GaAl3N4 (#38) (-0.5% biaxial strain in the (001) plane) was studied in HSE, where its theoretical smallest direct gap equals 4.516 eV. Experiment gives Al0.75Ga0.25N (alloy, wurtzite, P63mc) a band gap of 5.25 eV (film, 300 K, deep-UV photoluminescence).